Calculated properties

Be2Cd2STe3 (Pmm2) / GGA-PBEsol / ΔH_f -0.39 eV/atom
tetragonal Mg-Co-Pt-In compound MgCoPtIn (P4/mmm), (1,1) superlattice / TM / density of states within about 0.4 eV of the Fermi energy 0.546 states/eV per atom
orthorhombic SrZnSb2 (strontium zinc antimonide) (Pnma) / r²SCAN / calculated electronic band gap 0.00 eV
rhombohedral Sr3CaSi8 (strontium calcium silicide) (R32) / r²SCAN / bulk modulus K 65 GPa
monoclinic TeSe5 (C2), missing Te atom / DD-RSH-CAM (remark: From another starting structure this defect rearranged the whole cell, so a lower form exists, its energies are upper limits, and its levels may be wrong) / (2-/-) charge transition level above the VBM 0.74 eV / (2-/-) charge transition level below the CBM 0.61 eV
monoclinic Sr2AlGe (strontium aluminum germanide) (P21/m) / r²SCAN / optical reflectivity R at 450 nm 43 % / optical reflectivity R at 550 nm 41 % / optical reflectivity R at 633 nm 45 % / optical reflectivity R at 650 nm 45 %
monoclinic RbEu(SO4)2 (C2/c) / r2SCAN and HSE06 / ε_inf 2.61 / lattice contribution to the permittivity ε_latt 5.95 / optical index n 1.62 / birefringence Δn 0.126 / reflectance R (hν < E_g) 0.055 / electronic polarizability α_e 14.2 Å³ per formula unit
hexagonal PtSi (platinum silicide) (P63/mmc) / r²SCAN / absorptive part of the interband relative permittivity at 0.5 eV 11 / absorptive part of the interband relative permittivity at 0.75 eV 12 / absorptive part of the interband relative permittivity at 1 eV 12 / absorptive part of the interband relative permittivity at 1.25 eV 12 / absorptive part of the interband relative permittivity at 1.5 eV 12 / absorptive part of the interband relative permittivity at 2 eV 15
triclinic HgICl2 (P-1) / r2SCAN+rVV10 / shortest Hg–Cl bond length 2.30 Å / closest I–I contact distance 2.79 Å
ZrTi4Co (P4/mmm), (101) surface, 11.4 Å film / GGA-PBEsol / density of states within about 0.2 eV of the Fermi energy 1.128 states/eV per atom / maximum atom-resolved spin moment 0.029 μ_B
trigonal SrHgCdF6 (strontium mercury cadmium fluoride) (P-31c) / r²SCAN / ΔH_f -2.70 eV/atom
monoclinic CsCu2Sc3Te6 (cesium copper scandium telluride) (C2/m), hole transport / HSE06 + spin-orbit coupling / maximum power factor per unit relaxation time (PF/τ) for Seebeck magnitudes ≥ 100 μV/K at 900 K 13 ×10¹⁰ W/(m K² s)
N-Nb2O5 / r²SCAN / electron effective mass 0.74 m_e [experiment: Nb2O5 (α): electron mass 4 m_e (oxygen-deficient, n-type, Seebeck effect)]
tetragonal TaMoN (tantalum molybdenum nitride) (P4/nmm) / r²SCAN / worst-axis ρ_0λ 80.9 ×10⁻¹⁶ Ω m²
rhombohedral alite (Ca3SiO5) / r2SCAN shifted to the HSE06 gap / long-wavelength refractive index 1.72 / ε_inf 2.94 / refractive index at 589 nm 1.74 / Δn (long-wavelength limit) 0.001 / birefringence value (Δn) at λ = 589 nm 0.001 / Abbe number 51 [experiment: refractive index 1.716 (hexagonal, at 589 nm, along c), size of the birefringence 0.006 (hatrurite, at 589 nm, approximate value, natural mineral)]
cubic BaPd4F12 (barium palladium fluoride) (Im-3m) / r²SCAN / principal EFG component V_zz at the Ba site -1.19 ×10²¹ V/m² / Ba quadrupolar asymmetry parameter η_Q 0.00 / absolute value of eQV_zz/h at the barium nucleus 6.80 MHz / highest nuclear quadrupole resonance frequency of barium 3.40 MHz / principal EFG component V_zz at the F site 22.5 ×10²¹ V/m² / F quadrupolar asymmetry parameter η_Q 0.15
rhombohedral Hf2ZnN (hafnium zinc nitride) (R-3m) / r²SCAN / Hf 5d contribution to N(E_F) in states per eV per Hf atom 0.48 / Zn 3d contribution to N(E_F) in states per eV per Zn atom 0.013 / N 2p contribution to N(E_F) in states per eV per N atom 0.091
monoclinic C3H9ClSi (P21/m), external pressure of 1.5 GPa / rVV10 / V/N 9.5 Å³ per atom [experiment: C3H9ClSi (P21/m) at ambient pressure: volume 11.72 Å³/atom (157 K, diffraction)]
BaPuO2N (P4/mmm) / r²SCAN / m_e* (∥ ab) 16 m_e / m_e* along c 6.5 m_e
orthorhombic YCrGeO5 (Pbam) / HSE / ε_inf 4.04 / optical index n 2.01 / birefringence Δn 0.083 / reflectance R (hν < E_g) 0.113 / electronic polarizability α_e 10.6 Å³ per formula unit
orthorhombic Ba3ThSe7 (barium thorium selenide) (Imm2), temp. 300 K / r2SCAN+rVV10 / lattice contribution to the thermal conductivity parallel to a 1.8 W/(m K) / phonon thermal conductivity along b 1.4 W/(m K) / lattice thermal conductivity along the c axis 1.3 W/(m K)
tetragonal V-Fe-Sn compound VFe6Sn (P4/mmm) / r2SCAN + spin-orbit coupling / orbital magnetic moment of vanadium with spins along c -0.024 μ_B / orbital magnetic moment of tin with spins along c 0.002 μ_B / V orbital moment for magnetization along the a axis -0.027 μ_B / Sn orbital moment for magnetization along the a axis 0.002 μ_B
rhombohedral Ti4CO (R-3m) / r²SCAN / largest site-resolved magnetic moment 0.38 μ_B / spontaneous magnetization 0.00 T / Fermi-level spin polarization magnitude 0.00 % / energy gain of the FM state over the most stable alternative spin configuration -15 meV per magnetic atom
monoclinic InPS (P21/m) / AM05 (remark: doubtful: it includes the strain energy of another functional's geometry) / ΔH_f -0.23 eV/atom